Calculated properties

rocksalt LaS [Fm-3m, cubic] was studied in PBE, where its Debye temperature from elastic wave velocities equals 291.9 K. Measurements on it find a Debye temperature of 276 K (calorimetric, low-temperature specific heat).
KGaO2 [Pna2_1, orthorhombic] was studied in r²SCAN, where its net spin moment equals 0.0 Bohr magnetons per atom.
Within r²SCAN, NiCuAl [P3m1, trigonal] is found to have a bulk modulus of 152 GPa.
InAg3O2 [Pmma, orthorhombic] was studied in PBE, where its mass per unit volume equals 6.511 g/cm3, its nearest-neighbor distance averaged over all atoms equals 2.131 Å, its unit-cell edge length a equals 7.785 Å, its unit-cell edge length b equals 6.314 Å, its unit-cell edge length c equals 4.881 Å and its average distance from the Ag site to its 2 nearest neighbors equals 2.095 Å.
Within optB86b-vdW, GeAs [P2/m, monoclinic] is found to have a net spin moment of 0.0 Bohr magnetons per atom.
Within HSE06, SbPO4 [Cm] is found to have an enthalpy of formation of -1.9 eV atom⁻¹.
Within r²SCAN, rhombohedral BiAlO3 [R3c] is found to have an electronic contribution to the dielectric constant of 5.43, a minimum optical phonon frequency at q = 0 of 76 1/cm and a highest zone-centre vibrational frequency including the LO shift of 743 1/cm.
(SCl2)(POCl3) [P-1, triclinic] was studied in r²SCAN+rVV10, where its mean atomic volume equals 25 A^3/atom.
Within r²SCAN+U, K3Cr4O12 [R3, rhombohedral] is found to have a mass per unit volume of 2.86 g/cm3 and an energy above the convex hull of competing phases of 43 meV per atom.
Within PBEsol, Ba2PI [R-3m, rhombohedral] (remark: doubtful) is found to have an orientationally averaged electronic relative permittivity εr,∞ of 6.144 and an isotropically averaged refractive index n(λ → ∞) of 2.479.
RbBr3 [I4/mcm] was studied in r²SCAN, where its mean atomic volume equals 38 A^3/atom.
CsMn2P2 [I4/mmm, tetragonal] was studied in r²SCAN, where its calculated bandgap equals 0.0 eV.